* Y₂La₃Ag (P4/mmm): DFT (PBEsol) lowest optical phonon at the zone centre (negative if imaginary) 45.37 cm⁻¹
* Hf2S3Se (Pm), -0.75% biaxial strain in the (100) plane: r2SCAN+D3(BJ) lowest optical phonon at the zone centre (negative if imaginary) 60.17 cm⁻¹
* Al₂BP₂As (P3m1): DFT (PBEsol) lowest optical phonon at the zone centre (negative if imaginary) 86.30 cm⁻¹
* AgScSrTe₃ (Cmcm): MACE-MPA-0+D3(BJ) (machine-learned potential) lowest optical phonon at the zone centre (negative if imaginary) 40.00 cm⁻¹
* ZnHg₂CdTe₄ (P4̄m2), +2% biaxial strain in the (110) plane: PET-OMat-S (machine-learned potential) lowest optical phonon at the zone centre (negative if imaginary) 23.54 cm⁻¹
* Zn₅CdO₆ (P31m): DFT (PBEsol) lowest optical phonon at the zone centre (negative if imaginary) 78.94 cm⁻¹, mean lattice thermal conductivity at 300 K 15.20 W/(m K), lattice thermal conductivity across the c axis at 300 K 14.68 W/(m K), lattice thermal conductivity along the c axis at 300 K 16.24 W/(m K), mean lattice thermal conductivity at 300 K with a single isotope of each element 16.14 W/(m K)
* AlCaAs (I4/mmm): PET-OMAD-S (machine-learned potential) lowest optical phonon at the zone centre (negative if imaginary) 104.0 cm⁻¹
* Zn₅Hg₃S₅Se₃ (P3m1): DFT (PBEsol) lowest optical phonon at the zone centre (negative if imaginary) 13.46 cm⁻¹
* ZnFe₂Au (P4/mmm): HSE06 hybrid DFT lowest optical phonon at the zone centre (negative if imaginary) 107.0 cm⁻¹
* AlNi₂Ti (Fm3̄m): SOGGA lowest optical phonon at the zone centre (negative if imaginary) 124.1 cm⁻¹
* CdZn₃Be₂Se₂Te₄ (C2), -1% uniaxial strain along [100]: HSE06 hybrid DFT lowest optical phonon at the zone centre (negative if imaginary) 47.25 cm⁻¹
* Ga₂MgGeN₄ (I4̄2m), -0.5% uniaxial strain along [001]: BEEF-vdW lowest optical phonon at the zone centre (negative if imaginary) 192.2 cm⁻¹
* GaRu₈ (I4/mmm): DFT (PBEsol) lowest optical phonon at the zone centre (negative if imaginary) 133.2 cm⁻¹
* Bi2Te3-type In₂Te₃ (R3̄m), +2.4% uniaxial strain along [0001], other dimensions held: HSE06+D3(BJ) lowest optical phonon at the zone centre (negative if imaginary) -47.02 cm⁻¹
* GaInBP₃ (P3m1), -2% uniaxial strain along [0001]: DFT (PBEsol) lowest optical phonon at the zone centre (negative if imaginary) 52.16 cm⁻¹, mean lattice thermal conductivity at 300 K 7.010 W/(m K), lattice thermal conductivity across the c axis at 300 K 7.350 W/(m K), lattice thermal conductivity along the c axis at 300 K 6.330 W/(m K), mean lattice thermal conductivity at 300 K with a single isotope of each element 7.069 W/(m K)
* CuAgSr₂As₂ (P6̄m2): r2SCAN meta-GGA lowest optical phonon at the zone centre (negative if imaginary) 68.34 cm⁻¹
* W5Au (Cmmm), on the lattice of Ta5Au: DFT (PBEsol) lowest optical phonon at the zone centre (negative if imaginary) -29.77 cm⁻¹
* Pb₂CsFrF₆ (Fm3̄m), -1.6% biaxial strain in the (111) plane: HSE06 hybrid DFT lowest optical phonon at the zone centre (negative if imaginary) -67.27 cm⁻¹
* NbP₂ (C2/m), +2.4% uniaxial strain along [010]: PET-OMat-S (machine-learned potential) lowest optical phonon at the zone centre (negative if imaginary) 152.0 cm⁻¹
* Al₄Fe₅Si (P4/mmm), -1.5% biaxial strain in the (110) plane: PET-OMat-S (machine-learned potential) lowest optical phonon at the zone centre (negative if imaginary) 102.8 cm⁻¹
* La₂NOCl (P3m1): SG4 lowest optical phonon at the zone centre (negative if imaginary) 108.0 cm⁻¹
* Au₂TiMgSi₂ (P6̄m2): MACE-MPA-0 (machine-learned potential) lowest optical phonon at the zone centre (negative if imaginary) 67.80 cm⁻¹
* defect chalcopyrite In₂CdTe₄: DFT (PBEsol) lowest optical phonon at the zone centre (negative if imaginary) 45.20 cm⁻¹, mean lattice thermal conductivity at 300 K 1.974 W/(m K), lattice thermal conductivity across the c axis at 300 K 1.868 W/(m K), lattice thermal conductivity along the c axis at 300 K 2.187 W/(m K), mean lattice thermal conductivity at 300 K with a single isotope of each element 1.994 W/(m K) [experiment: thermal conductivity = 1.2 W/(m K) (300 K)]
* Pd₂LaSrP₂ (P3̄m1): PET-MAD-S 1.6 (machine-learned potential) lowest optical phonon at the zone centre (negative if imaginary) 79.69 cm⁻¹